| Crystal | Space group | Case | Functional | Result | observed |
|---|---|---|---|---|---|
| K5InSn3 | P2_1/m, monoclinic | - | DFT-r2SCAN | net magnetic moment μ 0.00 Bohr magnetons per atom | - |
| BiB3O6 | R3 | - | DFT-r2SCAN | volume 11.7 Å³/atom | BiB3O6 (C2): volume = 11.13 Å³/atom (diffraction) |
| ThNi3Pt2 | P6/mmm, hexagonal | - | DFT-r2SCAN | maximum local magnetic moment 0.54 μ_B; magnetization 0.18 T; magnitude of the spin polarisation P at the Fermi energy 48 %; E(lowest non-FM order) − E(FM) 25 meV per magnetic atom | - |
| YbFe4Al8 | I4/mmm, tetragonal | - | DFT-r2SCAN | mass density 5.37 g/cm³; E_hull (compound itself excluded from the hull) -30 meV/atom; cohesive energy 4.15 eV/atom; density of states at the Fermi energy 0.53 per eV per atom | - |
| FeNiAl2 | Fm-3m | no spin | DFT-r2SCAN | mass density 6.08 g/cm³; cohesive energy 4.54 eV/atom; density of states at the Fermi energy 0.57 per eV per atom | - |
| GaPSeS3 | P1, triclinic | - | DD-RSH-CAM with spin-orbit coupling | calculated bandgap difference (lowest direct − fundamental, DD-RSH-CAM) 0.46 eV | - |
| Nb2B3Cl | Cmcm, orthorhombic | - | r2SCAN+rVV10 | formation energy per atom -0.93 eV/atom | - |
| BaPb3Se4 | Pm-3m, cubic | - | DFT (LDA) | directional harmonic mean hole mass ⟨1/mh*⟩⁻¹ 0.121 m0; shear modulus (VRH average) 26.38 GPa; Young's modulus (Voigt–Reuss–Hill average) 67.99 GPa; highest Γ-point phonon frequency of the simulation cell 179.6 cm⁻¹; ΔE_mix vs. Fm-3m BaSe and Fm-3m PbSe 28.91 meV/atom; Poisson's ratio (Voigt–Reuss–Hill average) 0.289 | - |